Formula  Space group  Case  Theory  Remark  Result  experiment
Na₃SmTb₂S₆  C2/m, monoclinic  -  r²SCAN  4f levels left out  convex hull distance ΔE_hull 1 meV per atom; density ρ 4.37 g/cm^3  -
InAl₂As₃  Cm, monoclinic  Cm-ordered  AM05  -  average volume per atom 24.7 Å³/atom  -
NaEuPS₄  P2₁/m, monoclinic  -  r²SCAN  -  magnetic moment per atom 1.00 μ_B/atom  -
TiCl₃  P3₁, trigonal  -  r2SCAN+U+rVV10  -  mean Bader effective charge Q_B of Ti 1.92 e; mean Bader effective charge Q_B of Cl -0.64 e  -
Mn₂Ga₂S₅  P3̄m1, trigonal  -  r2SCAN+SOC  not the ground state  maximum atom-resolved spin moment 4.435 μ_B; magnitude of the largest atomic orbital magnetic moment 0.001 μ_B  -
TiMoB₄  P6/mmm, hexagonal  O replacing B, site fraction 1/16  GGA-PBEsol  -  density of states N(E) averaged over approximately E_F ± 0.4 eV 0.309 states/eV per atom  -
C₁₅H₁₈ClNO  P2₁, monoclinic  -  r2SCAN+rVV10  -  conduction-band density-of-states effective mass 5.1 m₀; effective conduction band density of states (300 K) 2.9e+20 cm⁻³; energy distance from the lowest conduction band to the next 0.00 eV; effective mass of holes 12 m₀; m_dh* 10 m₀; effective valence band density of states (300 K) 8.1e+20 cm⁻³  -
V₄Mo₃Cr  P4/mmm, tetragonal  -  r²SCAN  -  logarithmic derivative of the magnetic moment with respect to volume 7.24; bulk modulus −V(∂P/∂V) 192 GPa  -
Ti₅AuSb₃  P6₃/mcm, hexagonal  -  r²SCAN  -  average volume per atom 18.3 Å³/atom  -
Zr₄NiC₃  P6₃/mmc, hexagonal  -  r²SCAN  -  ε″ (interband, 0.5 eV) 38; ε″ (interband, 0.75 eV) 35; ε″ (interband, 1 eV) 25; ε″ (interband, 1.25 eV) 29; ε″ (interband, 1.5 eV) 33; ε″ (interband, 2 eV) 23  -
PtCoO₂ delafossite  -  [11̄00] axis strained uniaxially by -2%  r²SCAN  -  unit cell dimension a 2.785 angstrom; lattice parameter c 17.85 angstrom; density ρ 11.72 g/cm^3; mean nearest-neighbour (NN) spacing 1.912 angstrom; minimum distance from Co to its nearest neighbors 1.882 angstrom; d_max from Co to its first coordination shell 1.894 angstrom  unstrained PtCoO2 (delafossite, R-3m): a = 2.823, c = 17.808 Å (hexagonal setting, powder XRD)
CdC₂O₂N₂H₆I₂  P1̄, triclinic  -  r2SCAN+rVV10  -  hole mass along the a-axis 0.31 m₀  -